Computed values

At the r²SCAN level, ordered Cs0.5K0.5MoS3 [P1] shows a static permittivity of 9. At the PBE+D3(BJ) level, LaY3O4I4 [I4mm] shows a static permittivity of 14. At the PBEsol level, TeO2 [C2/c] shows a static permittivity of 12. In the lab, TeO2 (P41212) shows a static permittivity of 23.4 (single crystal, 298 K). According to r²SCAN, ScHO [R-3m] has a static permittivity of 21. At the r²SCAN level, Li2ZrF6 [P21/c] shows a static permittivity of 9. According to r²SCAN, CaAg2(CN)4 [P2/m] has a static permittivity of 5. At the PBE level, ZrTiO4 [I41/amd] shows a static permittivity of 26. Experimentally, ZrTiO4 (disordered (high-temperature form), Pbcn) has a static permittivity of 43.8 (ceramic, at 8.2 GHz, 96% dense, quenched, cation-disordered). According to PBEsol, InBN2 [P3m1] (remark: doubtful) has a static permittivity of 24. According to r2SCAN+rVV10, Na2ThSb2 [P-3m1] has a static permittivity of 20. According to PBE, hexagonal Y2O2S has a static permittivity of 15. In the lab, it shows a static permittivity of 18 (approximate value). At the r2SCAN+rVV10 level, KCu2NbS4 [P2] shows a static permittivity of 6. At the r2SCAN+D4 level, ScSeBr [Pmmn] shows a static permittivity of 13. According to PBEsol, NaInS2 [R-3m] has a static permittivity of 15. According to r²SCAN, Ba3Ga3SbSi2O14 [P321] has a static permittivity of 10. According to PBE+D3(BJ), ordered WS1.5Se0.5 [P3m1] has a static permittivity of 12. According to PBE, β-Ge3N4 (initial space group P63/m) has a static permittivity of 10. Measurements on Ge3N4 (phase not stated) find a static permittivity of 6.5 (film). At the r²SCAN level, monoclinic RbTaO3 shows a static permittivity of 16. In experiments on RbTaO3 (Pm-3m), the static permittivity is 1500 (300 K, LCR meter). At the PBEsol level, wurtzite AlP [P63mc] shows a static permittivity of 11. In experiments on AlP (F-43m), the static permittivity is 9.8 (compilation). At the PBEsol level, GaBPSb [P3m1] (remark: doubtful) shows a static permittivity of 12. According to PBE, rock-salt CaS has a static permittivity of 12. When CaS (Fm-3m) is measured, the static permittivity is 9.3. At the PBEsol level, GaAl3N4 [P-4m2] (at 10 GPa) shows a static permittivity of 8. At the r²SCAN level, Ca2SbO3(OH)3 [P63cm] shows a static permittivity of 7. At the r2SCAN+rVV10 level, LaTeCl [P4/nmm] shows a static permittivity of 16. According to LDA, Cs2IBr [Fm-3m] has a static permittivity of 8. At the r2SCAN+rVV10 level, AgIrO2 [R-3m] shows a static permittivity of 12. According to PBEsol, perovskite KMgF3 [Pm-3m] has a static permittivity of 7. In the lab, it shows a static permittivity of 5.39 (single crystal, infrared reflectivity at room temperature). According to PBEsol, YAlN2 [R3m] has a static permittivity of 12. According to r²SCAN, InBO3 [R32] has a static permittivity of 9. According to PBEsol, SiO2 [C2/c] has a static permittivity of 4. In the lab, SiO2 (amorphous, quartz glass) shows a static permittivity of 3.8. According to r2SCAN+rVV10, LiICl4 [P-1] has a static permittivity of 11. According to r2SCAN+D3(BJ), wurtzite AlN ((10-10) plane strained biaxially by -2.4%, remaining dimensions unchanged) has a static permittivity of 8. In the lab, unstrained AlN (P63mc) shows a static permittivity of 9.1 (zero frequency). At the PBE level, ScGaN2 [P3m1] shows a static permittivity of 13.